Simulation summary

When monoclinic mercurous tungstate (space group C2/c, monoclinic) is calculated with r2SCANh, the static relative permittivity is 15.3. We ran r²SCAN on KAlTe2 (space group C2) and found that its static relative permittivity is 7.1. We ran r2SCAN and r2SCAN+rVV10 on monoclinic FeC$_{6}$N$_{6}$H$_{4}$ (space group P2$_{1}$/c, monoclinic) and found that its static relative permittivity is 4.7. We ran r2SCAN and r2SCAN+rVV10 on monoclinic Ga$_{2}$AlTe$_{3}$ (space group C2/m, monoclinic) and found that its static relative permittivity is 10.0. When tetragonal HfZrSi$_{2}$O$_{8}$ (space group I-4m2, tetragonal) is calculated with r²SCAN, the static relative permittivity is 12.0. When alpha-beryllium oxide (+2% uniaxial strain along [1-100]) is calculated with r²SCAN, the static relative permittivity is 7.1. Experiment gives unstrained BeO (P63mc) a static permittivity of 6.6. We ran r2SCAN and r2SCAN+rVV10 on trigonal AgGaP$_{2}$Se$_{6}$ (space group P-31c, trigonal) and found that its static relative permittivity is 14.5. We ran r²SCAN on rhombohedral YZnPO (space group R-3m, rhombohedral) and found that its static relative permittivity is 17.7. When CuAlS2 (space group P63/mmc) (+2.4% uniaxial strain along [11-20]) is calculated with r²SCAN, the static relative permittivity is 9.3. Experimentally, unstrained CuAlS2 (I-42d) has a static permittivity of 7.78 (average over crystal directions). When BiMnO(AsO4) (space group P-1) is calculated with r2SCAN+U and HSE06, the static relative permittivity is 13.6. When BaCa2PSb (space group P4mm) is calculated with r²SCAN, the static relative permittivity is 12.5. When green phase Y211 is calculated with r2SCAN and HSE06, the static relative permittivity is 17.6. When it is measured, the static permittivity is 9.4 (ceramic, microwave frequency). When tetragonal ScGaAl$_{2}$N$_{4}$ (space group P4mm, tetragonal) is calculated with GGA-PBEsol (remark: doubtful), the static relative permittivity is 45.3. When monoclinic TlCu(SeO$_{4}$)(OH) (space group P2$_{1}$/m, monoclinic) is calculated with r2SCAN and HSE06, the static relative permittivity is 16.0. When tetragonal K$_{2}$HgSiSe$_{4}$ (space group I-42m, tetragonal) (+1.2% uniaxial strain along [001]) is calculated with r²SCAN, the static relative permittivity is 11.5. We ran GGA-PBEsol on orthorhombic Ti$_{2}$N$_{2}$S (space group Cmc2$_{1}$, orthorhombic) and found that its static relative permittivity is 15.1.